Simulation summary

At the r2SCAN meta-GGA level, hexagonal Sc3Au2Hg3 in P-62m shows an optical dielectric constant (real part, 633 nm) of -3.4 and an Im(ε) at 633 nm of 15.
According to vdW-DF2, rhombohedral AgAsSe2 in R-3m has a lattice parameter a of 4.078 angstrom and a c of 20.603 angstrom. Measurements on AgAsSe2 (R-3m) find a = 3.915, c = 20.376 Å (diffraction).
At the r2SCAN meta-GGA level, triclinic WPd7Pt4 in P-1 shows a volume per atom of 15.0 Å3/atom.
According to r²SCAN+rVV10, rhombohedral HgGa2SnCl8 in R-3m has a distance between the nearest gallium and chlorine atoms of 2.15 angstrom, a distance between the nearest tin and chlorine atoms of 2.93 angstrom and a distance between the nearest mercury and chlorine atoms of 3.34 angstrom.
At the r2SCAN meta-GGA level, Sr8La in I4/mmm shows a mean Bader atomic volume of strontium of 47.3 Å³ and a mean Bader atomic volume of lanthanum of 110.0 Å³.
At the r²SCAN+rVV10 with HSE06 band edges level, B6P (10-11)/CoCr2O4 (110) shows a valence band step from CoCr2O4 to B6P of 0.445 eV and a conduction band step from CoCr2O4 to B6P of -0.205 eV.
According to r²SCAN+U, triclinic Li4Ni2(HPO4)3(PO4) in P1 has a total magnetic moment per atom of 0.00 μ_B/atom.
At the DFT (PBEsol) level, trigonal BaRhAsO6 in P312 shows a K0 of 105 GPa.
According to r²SCAN + SOC, holes in alpha-AgSbS2 in C2/c has a Seebeck coefficient (1e+18 cm⁻³ doping, 300 K) of 644 uV/K, a Seebeck coefficient (1e+19 cm⁻³ doping, 300 K) of 447 uV/K, a Seebeck coefficient (1e+20 cm⁻³ doping, 300 K) of 258 uV/K and a Seebeck coefficient (1e+21 cm⁻³ doping, 300 K) of 104 uV/K.
According to r2SCAN meta-GGA, tetragonal SrCa2Ag2 in I4/mmm has a Fermi-level density of states of 0.62 per eV per atom.
According to r²SCAN+rVV10, Ag3SF6 in Cmc21 (remark: may be too low, without LO-TO splitting) has a phonon cutoff frequency of 832 cm-1.
At the r²SCAN+U level, BaV2O5 in Pmmn shows a site-averaged V spin moment (incl. induced contributions) of 1 μB.
According to r²SCAN+U, orthorhombic MnOF in Imma (remark: without LO-TO splitting) has a highest phonon wavenumber at q = 0 (without LO–TO splitting) of 675 cm-1.
According to HSE06 + SOC, free carriers (electrons) in tetragonal ordered In0.5Al0.5Sb in P-4m2 has a Seebeck coefficient (1e+18 cm⁻³ doping, 900 K) of -558 uV/K, a Seebeck coefficient (1e+19 cm⁻³ doping, 900 K) of -367 uV/K, a Seebeck coefficient (1e+20 cm⁻³ doping, 900 K) of -206 uV/K and a Seebeck coefficient (1e+21 cm⁻³ doping, 900 K) of -104 uV/K.
According to r2SCAN meta-GGA, rhombohedral Sn3PS4F3 in R3 has a Fröhlich polaron constant α of conduction electrons of 4.37, a polaron binding energy E_pol (electron) of 132 meV, a polaron mass for electrons of 4.6 m_e, a Frohlich coupling strength for holes of 4.44, a polaron binding energy for holes of 134 meV and a polaron effective mass mp* (holes) of 4.7 m_e.
At the r²SCAN with HSE06 band edges level, H in an interstitial position (H(i)) in monoclinic Au2(Se2O5)(SeO3)2 in C2/c (reservoirs: phases into which the host would decompose) (remark: further charges may be stable) shows a ΔEf(q = +1) with the Fermi energy at the VBM of -1.22 eV and a ΔEf(q = -1) with the Fermi energy at the VBM of 3.94 eV.
According to r²SCAN+rVV10 shifted to the HSE06 gap, monoclinic Rb2UTe3 in C2/m has a calculated onset energy in excess of the band gap Eg of 0.04 eV, a threshold energy for direct absorption of 10 per micrometer of 2.79 eV, an α at 589 nm (direct transitions only) of 6.7 per μm and an ideal solar cell efficiency for a 0.5 μm thick absorber with direct absorption only of 18.2 %.
At the r2SCAN meta-GGA level, tetragonal Sc3VNi12 in P4/mmm shows a nearest-neighbour Ni–Ni distance of 2.45 angstrom, a distance between the nearest vanadium and nickel atoms of 2.45 angstrom and a distance between the nearest scandium and nickel atoms of 2.57 angstrom.
At the r²SCAN+rVV10 level, a tetragonal Al2SiTe(001) slab in I-42d (outermost layer a half-occupied layer of Al, subsurface SiTe) shows a bulk CBM minus lowest unoccupied surface-state energy of 0.39 eV and a mean tensile surface stress (τ11 + τ22)/2 of 0.3 N/m.
At the r2SCAN meta-GGA level, orthorhombic NbRuGe in Pnma shows a ρ × λ (worst axis) of 20.4 ×10⁻¹⁶ Ω m².
At the r²SCAN+U level, triclinic Sm2Cu(SO4)2(TeO3)2 in P-1 (remark: 4f levels left out) shows a calculated minimum direct band gap of 2.73 eV and a calculated SOC-corrected band gap of 2.70 eV.
According to r2SCAN meta-GGA, tetragonal Ga2SnTe in I-42d has a modulus of rigidity of 26 GPa and a Young's modulus of elasticity of 66 GPa.
According to r²SCAN+rVV10, the (110) surface of MgTe in F-43m (atoms: as cut, against: water) has a surface ionization potential (semilocal DFT) of 5.27 eV and a surface electron affinity Eea calculated with a semilocal XC functional of 2.18 eV.
According to r2SCAN meta-GGA, Mg3Pt12Sb in P4/mmm has a density of states at the Fermi energy including spin-orbit interaction of 0.76 per eV per atom.
At the HSE06+D3(BJ) level, a two-dimensional crystal of monoclinic TaWO4 in Cm (1L nanosheet) shows a calculated energy band gap of 0.00 eV.
According to RPBE, an alpha-MoSi2(110) slab in I4/mmm (remark: on (110), next to Mo and Si, at a higher saddle than the lowest, with the bond at 1.94 Å) has a RPBE energy of the N2 dissociation transition state relative to the gas-phase molecule and clean surface of 1.08 eV.
At the r²SCAN+rVV10 level, BiAsTe3 in P21/m shows a heat of formation of -0.08 eV/atom.
At the r²SCAN+U level, monoclinic CaMnSiO5 in C2/c shows a volume per atom of 10.9 Å3/atom.
At the DFT-LDA level, cubic LiRh2Al in Fm-3m (at the lattice parameters of MnRh2Al) shows a lowest ω_opt(Γ) (< 0 if imaginary) of 151.6 cm-1.
According to r2SCAN meta-GGA, the 189Os Mössbauer parameters of trigonal Rb2OsF6 in P-3m1 has an Os Mössbauer isomer shift with respect to the ¹⁸⁹Ir source of 1.45 mm/s.
According to r²SCAN+rVV10, triclinic C30H40S8 in P-1 has a m* of holes at 17° from the normal to (100) of 1.7 m_e, a hole effective mass at 6 degrees from the crystallographic c direction of 8.9 m_e and a hole effective mass at 2° from the normal to the ac plane of 46 m_e.
According to r²SCAN+rVV10, monoclinic Ag2HgS2 in C2/m has a crystallographic density Dx of 7.03 g/cm^3, an E_hull (compound itself excluded from the hull) of 13 meV per atom and a crystal binding energy relative to isolated atoms of 2.80 eV/atom. In experiments on Ag2HgS2 (imiterite, P21/c), the density is 7.85 g/cm³.